{"formula": "Gd4Te7", "sg": "P-4m2, no. 115", "xc": "r²SCAN", "volume per atom [A^3/atom]": 31.1}
{"formula": "MgRh3B", "sg": "Pm-3m, no. 221", "xc": "r²SCAN", "volume per atom [A^3/atom]": 13.5}
{"formula": "PbRu2S6", "sg": "P-31m, no. 162", "xc": "HISS", "volume per atom [A^3/atom]": 18.3}
{"formula": "GaAlP2", "sg": "I-42d", "xc": "r²SCAN", "volume per atom [A^3/atom]": 20.4}
{"formula": "Ta3CrGa2C2", "sg": "P3m1, no. 156", "xc": "r²SCAN", "volume per atom [A^3/atom]": 13.7}
{"formula": "Ti3Mo5", "sg": "Pbam", "xc": "EAM (force field)", "volume per atom [A^3/atom]": 16.5}
{"formula": "CuCrO4", "sg": "Cmcm, no. 63", "case": "+0.8% axial strain in the [100] direction", "xc": "PET-OMat-S (machine-learned potential)", "volume per atom [A^3/atom]": 12.2}
{"formula": "Zn4SnGeO8", "sg": "C2/m, no. 12", "xc": "HSE06", "volume per atom [A^3/atom]": 11.1}
{"formula": "Er2Ru3Ge5", "sg": "Ibam, no. 72", "xc": "r²SCAN", "volume per atom [A^3/atom]": 17.3}
{"formula": "NaCuO2", "sg": "Cmcm, no. 63", "xc": "r2SCAN+U", "volume per atom [A^3/atom]": 12.9, "lab value": "NaCuO2 (C2/m): volume 11.45 Å³/atom (diffraction)"}
{"formula": "La4Pt3Ag", "sg": "Pmm2, no. 25", "xc": "r²SCAN", "volume per atom [A^3/atom]": 26.1}
{"formula": "MnPd4Au7", "sg": "P-1, no. 2", "xc": "r²SCAN", "volume per atom [A^3/atom]": 16.4}